Simulation summary

Formula  Symmetry  Case  Functional  Remark  Highest Γ-point phonon frequency [cm⁻¹]  measured
TiO₂(B)  #12  -  r2SCAN  without LO-TO splitting  850  TiO2 (C2/m): highest zone-centre phonon 857 cm⁻¹ (nanostructure, Raman spectroscopy)
Al₃IrTa₂  #194  -  PBEsol  without LO-TO splitting  545  -
Ga₂In₅P₅As₂  #160  -  PET-OMat-S (machine-learned potential)  without LO-TO splitting  342  -
Bi₄Mg₄Rb₂KCs  #107  using the CsKRb₂Mg₄Sb₄ cell parameters  PBEsol  without LO-TO splitting  255  -
GaIn₃N₄  #115  -  r2SCAN  without LO-TO splitting  623  -
HgBe2Te3  Imm2  -  SG4  without LO-TO splitting  469  -
In₃ZnCa₂  #8  -  SevenNet-0 (machine-learned potential)  without LO-TO splitting  140  -
Cu₂Ni₃Co  #164  -  PBEsol  without LO-TO splitting  292  -
Al₂AgCuCo₄  #65  under biaxial strain of +4.5% in the (001) plane, other dimensions fixed  PET-OMat-S (machine-learned potential)  without LO-TO splitting  297  -
anti-NiAs-type NbN  -  +0.8% uniaxial deformation along [0001]  LDA  without LO-TO splitting  668  -
NbTaCSe₂  #156  -  HSE06+D3(BJ)  without LO-TO splitting  622  -
InMgF₃  #12  -  r2SCAN+rVV10  without LO-TO splitting  538  -
In₂AgAu₂Pt  #160  -  PET-OMat-S (machine-learned potential)  without LO-TO splitting  144  -
BiCdSrF  #129  -2% uniaxial deformation along [110]  PET-OMat-S (machine-learned potential)  without LO-TO splitting  222  -
PtCaF₆  #148  -  r2SCAN  without LO-TO splitting  621  -
Hf₂BC  #38  -  HSE06  without LO-TO splitting  567  -